Simulation summary

| Crystal | Symmetry | Case | Functional | Compression modulus [GPa] | measured |
|---|---|---|---|---|---|
| Li2AcV2O6 | P4/mmm, #123 | - | r2SCAN | 179 | - |
| CaCu5-type YFe5 | P6/mmm | - | r2SCAN | 119 | - |
| CaMgZn2Al | I-4m2, #119 | - | PBEsol | 54 | - |
| YPd3Sn2 | P63/mmc | - | r2SCAN | 118 | - |
| Ga3BP4 | R3m, #160 | - | PET-MAD-S 1.6 (machine-learned potential) | 94 | - |
| CaMnFeGe2 | P4/nmm, #129 | - | r2SCAN | 75 | - |
| NaSb3F10 | P63 | - | r2SCAN | 22 | - |
| HfTa2B2 | P4_2/mnm, #136 | - | r2SCAN | 234 | - |
| Ta2Zr2In2AlGa | P4mm, #99 | SL with (m, n) = (1, 1) | PET-OMAD-S (machine-learned potential) | 125 | - |
| SrLaAsS | R3m | - | r2SCAN+rVV10 | 59 | - |
| Ba5MgAg2 | I4/mcm, #140 | - | r2SCAN | 16 | - |
| Be2SiO4 | P21/m | - | r2SCAN | 70 | Be2SiO4 (R-3): bulk modulus = 201 GPa (high-pressure X-ray diffraction) |
| Rh6In3Sn2B2 | P-62m, #189 | - | r2SCAN | 160 | - |
| ScMgAu4Zn2 | R-3m, #166 | - | r2SCAN | 115 | - |
| Li2MgBi | Fm-3m, #225 | - | r2SCAN+rVV10 | 33 | - |
| MoRhPdPt | P4mm | - | r2SCAN | 242 | - |